NbWB2 (No. 1), P1 site ordering, fraction of unlike pairs = 55% by PET-OMAD-S (machine-learned potential) => V/N 10.7 A^3/atom
Zn2Ti3O8 (No. 186) by r2SCANh => V/N 10.8 A^3/atom
Ba4Sr3MgSn4 (No. 6) by PBEsol => V/N 37.6 A^3/atom
CsUTeO6 (Imma) by r²SCAN => V/N 17.4 A^3/atom
SrFe2Se6 (P-31m) by MS0 (remark: doubtful) => V/N 23.9 A^3/atom
KMgCoH6 (No. 149) by r²SCAN => V/N 11.5 A^3/atom
Cu3CoAl2O6 (P63/mcm) by r2SCAN+U => V/N 9.9 A^3/atom
ThCr2Si2-type LaPd2As2 by B3LYP => V/N 20.6 A^3/atom
Ti2Rh3Cu (No. 164) by r²SCAN => V/N 13.9 A^3/atom
MnCoGe (P63/mmc) by PBEsol => V/N 11.7 A^3/atom
ZrCuGa (No. 194) by PBEsol => V/N 16.1 A^3/atom
ZrTiS4 (No. 12) by LDA => V/N 19.2 A^3/atom
Ba4O2TeSe (No. 38) by PBEsol => V/N 30.7 A^3/atom
TlBiIn2Br6 (P21/c) by r2SCAN+rVV10 => V/N 34.5 A^3/atom
Ti2TaNbC4 (No. 99) by r2SCAN+SOC => V/N 10.7 A^3/atom
Y2Cr3Si4 (No. 63) by r²SCAN => V/N 17.3 A^3/atom
BaBiCuF7 (No. 2) by r²SCAN => V/N 14.9 A^3/atom
TaNb5P6 (No. 146) by PBEsol => V/N 18.8 A^3/atom
1T-TiSe2 by BLYP (remark: it relaxed far from the starting structure) => V/N 43.0 A^3/atom; vs observed: volume 21.80 Å³/atom (diffraction)
Li2Cu2MgZnCr2O8 (No. 10) by r2SCAN+U => V/N 9.2 A^3/atom
CdSnAs2 (No. 115), -1.2% (001) biaxial strain by r²SCAN => V/N 28.1 A^3/atom
orthorhombic GdMnO3 by r2SCAN+U => V/N 11.7 A^3/atom; vs observed: volume 11.59 Å³/atom (diffraction)
In3Ga2AlP6 (C222) by GFN1-xTB (tight binding) => V/N 23.9 A^3/atom
SrPa9O20 (No. 2) by r²SCAN => V/N 13.7 A^3/atom